{"formula": "Ba4MgZnIr2O12", "sg": "P21/m", "xc": "hybrid DFT (HSE06)", "calculated E_gap [eV]": 2.0}
{"formula": "AgAlO2", "sg": "P63/mmc", "xc": "hybrid DFT (HSE06)", "calculated E_gap [eV]": 2.9, "observed": "AgAlO2 (Pna21): band gap 2.95 eV (powder)"}
{"formula": "Sn2BaS3", "sg": "P21/m, #11", "xc": "hybrid DFT (HSE06)", "calculated E_gap [eV]": 1.9}
{"formula": "HgZn3BeTe5", "sg": "P1, #1", "xc": "DFT-PBEsol", "calculated E_gap [eV]": 1.2}
{"formula": "Ga4Co2Fe", "sg": "I4/mmm, #139", "xc": "DFT-PBEsol", "calculated E_gap [eV]": 0.0}
{"formula": "Ti2MnSe2S2", "sg": "C2/m, #12", "xc": "DFT (r2SCAN)", "calculated E_gap [eV]": 0.0}
{"formula": "MgNaP", "sg": "P4/nmm, #129", "xc": "hybrid DFT (HSE06)", "calculated E_gap [eV]": 2.6}
{"formula": "MgAg2SiS4", "sg": "Pc, #7", "xc": "HSE06+D3", "calculated E_gap [eV]": 3.3}
{"formula": "Sr2BaF7", "sg": "C2/m, #12", "xc": "hybrid DFT (HSE06)", "calculated E_gap [eV]": 2.8}
{"formula": "ordered Cd0.5Hg0.5S", "sg": "Pna21, #33", "case": "(100) facet, 3.6 Å film", "xc": "sX-LDA", "calculated E_gap [eV]": 2.1}
{"formula": "SnErGe", "sg": "Cmcm, #63", "xc": "DFT (r2SCAN)", "remark": "4f levels left out", "calculated E_gap [eV]": 0.0}
{"formula": "Zn5Ir4", "sg": "I4/mmm, #139", "case": "(110) facet, 16.9 Å film", "xc": "DFT (r2SCAN)", "calculated E_gap [eV]": 0.0}
{"formula": "SnAu4GeSb2", "sg": "Imma, #74", "case": "Imma order with 46% unlike pairs", "xc": "hybrid DFT (HSE06)", "calculated E_gap [eV]": 0.0}
{"formula": "C8H6Br2CdN4", "sg": "Cmcm, #63", "xc": "hybrid DFT (HSE06)", "calculated E_gap [eV]": 2.8}
{"formula": "ordered HfS1.5Te0.5", "sg": "Pm, #6", "xc": "optB88-vdW", "calculated E_gap [eV]": 0.0}
{"formula": "Rb3Li2UBr9", "sg": "P-3m1", "xc": "hybrid DFT (HSE06)", "calculated E_gap [eV]": 2.9}
{"formula": "NiCu2Ir", "sg": "I4/mmm, #139", "case": "-2.4% biaxial strain in the (100) plane", "xc": "N12", "calculated E_gap [eV]": 0.0}
{"formula": "Si3As4O12", "sg": "C2, #5", "xc": "hybrid DFT (HSE06)", "calculated E_gap [eV]": 4.7}
{"formula": "BiAsTe2S", "sg": "P2/m, #10", "xc": "rVV10", "remark": "doubtful: the gap is so narrow that the bands may be crossed or inverted", "calculated E_gap [eV]": 0.1}
{"formula": "Ca4OSe3", "sg": "P21, #4", "case": "no spin", "xc": "DFT (r2SCAN)", "calculated E_gap [eV]": 2.9}
{"formula": "CoZnAc2O6", "sg": "R-3, #148", "xc": "hybrid DFT (HSE06)", "calculated E_gap [eV]": 2.0}
{"formula": "BaCa3Ge4O12", "sg": "Pm", "xc": "B1WC", "calculated E_gap [eV]": 2.8}
{"formula": "ordered Sn0.5Ge0.5O2", "sg": "I-4m2, #119", "case": "+2% biaxial strain in the (001) plane", "xc": "r²SCAN0", "calculated E_gap [eV]": 4.2}
{"formula": "AlCsSi", "sg": "P-6m2, #187", "xc": "hybrid DFT (HSE06)", "calculated E_gap [eV]": 0.5}